Calculated properties

When Ca2TaN3 in #12 is calculated with r²SCAN, the energy of formation is -1.45 eV/atom.

We ran PBEsol on Ca5Pd3Sb2 in R-3m and found that its net moment is 0.00 μB/atom.

We ran r²SCAN on rock salt ScN (under biaxial strain of +0.75% in the (001) plane) and found that its energy relative to the unstrained cell is 1.825 meV/atom and its mean in-plane stress, positive in tension is 3.356 GPa.

We ran MACE-MPA-0 (machine-learned potential) on PdFe2 in #139 and found that its energy of formation is 0.01 eV/atom.

We ran PBE on zinc blende CdTe in #216 (at 2 GPa) and found that its volume is 34.7 Å³/atom. As measured, CdTe (F-43m) at ambient pressure has a volume of 34.01 Å³/atom (diffraction).

We ran PBEsol on ZrSiC2 in #160 (at 5 GPa) and found that its lowest optical phonon at the zone centre (negative if imaginary) is 121.5 cm⁻¹.

We ran Boltzmann transport at a constant relaxation time (r2SCAN's bands fitted to HSE06's, with spin-orbit coupling) on Y2SiCl2 in #164 and found that its peak power factor with electrons at 600 K for 10 fs is 39.8 μW/(cm K²), its peak power factor with electrons at 600 K for 10 fs along the best axis is 58.3 μW/(cm K²), its peak power factor with holes at 600 K for 10 fs is 25.4 μW/(cm K²), its peak power factor with holes at 600 K for 10 fs along the best axis is 38.1 μW/(cm K²), its Seebeck coefficient without doping at 600 K is -200 μV/K and its conductivity mass with 10²⁰ electrons per cm³ at 600 K is 0.34 mₑ.

We ran r2SCAN+rVV10 on GdGaCl in #164 and found that its energy of formation is -1.61 eV/atom.

When Nb2I5Cl in Pmmn (no spin) is calculated with r2SCAN+D4, the volume is 35.1 Å³/atom.

We ran optB86b-vdW on MgAl2Te4 in #166 and found that its volume is 31.0 Å³/atom.

We ran the Bethe-Salpeter equation (on r2SCAN's bands) on Be(OH)F in Pmn21 (gap: G0W0) and found that its binding energy of the lowest singlet exciton by the Bethe-Salpeter equation is 1.590 eV, its height of the first bright exciton above the lowest singlet is 0.000 meV, its total oscillator strength of the first bright exciton is 1.07 per nm³ and its height of the lowest singlet exciton above the lowest triplet is 484.7 meV.

We ran PET-OMAD-S (machine-learned potential) on rock salt KCl and found that its volume is 30.4 Å³/atom. When KCl (Fm-3m) is measured, the volume is 30.94 Å³/atom (diffraction).

We ran PET-MAD-S 1.6 (machine-learned potential) on RuTi in Pm-3m (on the lattice of RuAl) and found that its shear modulus (Hill average) is 131.8 GPa, its Young's modulus (Hill average) is 337.6 GPa, its elastic constant C11 is 528.4 GPa, its elastic constant C12 is 120.7 GPa, its elastic constant C44 is 97.70 GPa and its Poisson's ratio (Hill average) is 0.281.

When Zn2TeSe in #115 is calculated with PBEsol+D3(BJ), the volume is 24.9 Å³/atom.

When B2PSb in #160 (under biaxial strain of +2% in the (0001) plane) is calculated with PBEsol, the volume is 15.1 Å³/atom.

When Zr5Rh3 in #193 is calculated with r²SCAN, the density is 8.26 g/cm³, the energy above competing phases is 14 meV/atom, the cohesive energy is 6.24 eV/atom and the states at Fermi level is 0.84 per eV per atom.

We ran PBEsol on ScInN2 in #123 (under biaxial strain of -3% in the (001) plane) (remark: without LO-TO splitting) and found that its top optical phonon is 501 cm-1.

When Li3Ga2 in R-3m is calculated with r²SCAN, the volume is 14.9 Å³/atom. In experiments on it, the volume is 15.30 Å³/atom (diffraction).

We ran r2SCAN+rVV10 on Rb5K4I9 in #83 and found that its net moment is 0.00 μB/atom.

When wurtzite-derived BeCN2 is calculated with DD-r2SCANH, the excess of the least direct gap over the band gap by DD-r2SCANH is 0.24 eV.

When Heusler Co2VGa is calculated with r²SCAN, the energy of formation is -0.32 eV/atom. In experiments on it, the formation enthalpy is -113 kJ/mol (at 298 K, by direct synthesis calorimetry).

We ran PBE on ZrCuBi in #216 and found that its density is 9.05 g/cm³, its energy above competing phases is 346 meV/atom, its cohesive energy is 4.01 eV/atom and its states at Fermi level is 0.94 per eV per atom.

We ran r²SCAN on LiZn2 in #63 and found that its density is 5.55 g/cm³, its energy above competing phases is -3 meV/atom, its cohesive energy is 1.70 eV/atom and its states at Fermi level is 0.20 per eV per atom.

When Hf4Os3Ir in #229 is calculated with PBE, the density is 17.61 g/cm³, the energy above competing phases is 33 meV/atom, the cohesive energy is 7.97 eV/atom and the states at Fermi level is 0.52 per eV per atom.